DFT results

r2SCAN+U predicts that CuMn2O5 [P-1] (element: Li) has an avg. E_bind of interstitial Li of 3.46 eV per atom, an average Li intercalation voltage of 3.46 V, a ΔV/V_0 on Li insertion of 6.5 % and a decomposition energy after filling with lithium (negative if stable) of 22 meV atom⁻¹. DFT (r2SCAN) predicts that an isolated sheet of platinum(IV) selenide (PtSe2) (in-plane uniaxial ε = -0.5%, ⊥ shortest lattice translation) has a directionally averaged hole effective mass (harmonic mean) of 3.169 m0, an E_strain of 0.249 meV atom⁻¹ and a uniaxial membrane stress (negative in compression) of -0.379 N/m. DFT (r2SCAN) predicts that LiAuAl2Te4 [I-4] has a computed electronic band gap of 1.8 eV. a thermal average over PBEsol's bands (fitted to HSE06's) predicts that tetragonal magnesium dihydride (carriers: holes) has a hole conductivity effective mass (HSE06 bands) of 1.291 m0. hybrid DFT (HSE06) predicts that RbKPb2O3 [R32] has an atomic volume of 24 Å^3/atom. DFT-PBEsol predicts that ScGaN2 [R-3m] (biaxially strained by -0.5% in the (0001) plane) has a (0001) out-of-plane strain of 0.241 %. When CdTe (F-43m) is measured, the volume is 34.01 Å³/atom (diffraction). PBEsol+D3(BJ) gives hexagonal cadmium(II) telluride an atomic volume of 33 Å^3/atom. When unstrained ZnS0.5Te0.5 (alloy) is measured, the band gap is 2.36 eV. HSE06@PBE predicts that Zn2STe [P-4m2] (biaxially strained by +2.4% in the (001) plane) has a computed electronic band gap of 1.9 eV. DFT (r2SCAN) predicts that YHf2TaO8 [P2/c] has a mass per unit volume of 8.93 g/cc, an energy above the convex hull of competing phases of 64 meV atom⁻¹ and a cohesive energy of 7.58 eV per atom. r2SCAN+rVV10 predicts that Tl2TiF6 [Fm-3m] has a mass per unit volume of 6.28 g/cc, an energy above the convex hull of competing phases of 31 meV atom⁻¹ and a cohesive energy of 4.65 eV per atom. rev-vdW-DF2 predicts that AuCu3-type ScPd3 has a frequency of the lowest Γ-point optical mode (negative values denote imaginary frequencies) of 133.2 cm⁻¹. DFT (r2SCAN) gives AgScTi2Te6 [P-31m] an atomic volume of 28 Å^3/atom. DFT (r2SCAN) predicts that vanadium diphosphide (VP2) [P6/mmm] has an atomic volume of 13 Å^3/atom. PET-OMAD-S (machine-learned potential) predicts that BAlP2 [P3m1] has an atomic volume of 16 Å^3/atom. DFT (r2SCAN) predicts that Cs2AgZrF8 [P4/m] has a net magnetic moment μ of 0.0 Bohr magnetons per atom. r2SCAN+rVV10 predicts that Zr2N2Se [P6_3/mmc] has a mass per unit volume of 6.31 g/cc and an energy above the convex hull of competing phases of -161 meV atom⁻¹. DFT-PBE predicts that the (1 1 1) surface plane of La3Ge [Pm-3m] has a vacuum work function of 2.9 eV. As measured, Ca3MgSi2O8 (P21/c) has a formation enthalpy of -1090.9 kcal/mol (merwinite, 298 K). DFT (r2SCAN) gives tricalcium magnesium disilicate (Ca3MgSi2O8) [P2_1/c] an E_form of -3.3 eV per atom. DFT-PBEsol predicts that LaMg3P3 [P6_3/mmc] has a computed minimum direct band gap of 1.27 eV. DFT (r2SCAN) predicts that the (10-10) surface of V2AlC MAX phase [P63/mmc] (7.5 Å film) has a vacuum work function of 4.1 eV. DFT (r2SCAN) predicts that KMnO2 [Pmc2_1] has a net magnetic moment μ of 0.0 Bohr magnetons per atom. DFT-PBEsol predicts that CoCuAl3 [P3m1] has a lattice parameter a of 4.038 Å, a lattice constant c of 4.893 Å, a mass per unit volume of 4.889 g/cc and a mean nearest-neighbour distance of 2.409 Å. DFT (r2SCAN) predicts that Sr4NiAu [Pmc2_1] has a mass per unit volume of 5.04 g/cc, an energy above the convex hull of competing phases of 126 meV atom⁻¹, a cohesive energy of 2.73 eV per atom and a N(E_F) of 0.79 per eV per atom. derived from a calculation of effective masses (r2SCAN on HSE06+D3's structure, without spin-orbit coupling) gives rhombohedral bismuth(III) iodide a r2SCAN ratio of the larger to the smaller of the average electron and hole effective masses of 1.98.